Computed values

Calculations on paramelaconite (Cu4O3) with r2SCAN+rVV10 yield a computed band gap of 0.62 eV. Experiment gives Cu4O3 (I41/amd) a band gap of 1.5 eV (film, optical absorption).

Calculations on Ag diffusing interstitially in AgHgIS (Pmma) (ion charge: 1, path: the easiest) with r2SCAN+rVV10 on a learned potential's paths yield a migration barrier of 0.14 eV.

With r2SCAN+U shifted to the HSE06 gap, we obtain for Mo4O11Y4 (Pbam) a computed onset above band gap of 0.01 eV, an onset of direct absorption at 10 per μm of 1.96 eV, a direct absorption at 589 nm of 10 per μm and an efficiency of an ideal solar cell 0.5 μm thick by direct absorption of 30.4 %.

With r2SCAN, we obtain for NiRh4Zn3 (Pmmm) an energy of formation of -0.30 eV/atom.

Calculations on Ta2Zr (C2/m) with r2SCAN yield a volume of 19.8 Å³/atom.

Calculations on C9H4MnN2O4 (P21/c) with r2SCAN+rVV10 yield a net moment of 0.00 μB/atom.

Calculations on FeGa2Sc6(11-20) surface (P-62m) (Sc-terminated, with 2 Sc beneath) with r2SCAN yield a work function of 3.26 eV.

Calculations on BiCs3O6Sb2 (P-3m1) with r2SCAN yield a quadrupole coupling size (Sb) of 371 MHz, a highest NQR line (Sb) of 111 MHz, a field gradient Vzz (O) of 10.4 ×10²¹ V/m², a field gradient's asymmetry (O) of 0.01, a quadrupole coupling size (O) of 6.44 MHz and a highest NQR line (O) of 1.93 MHz.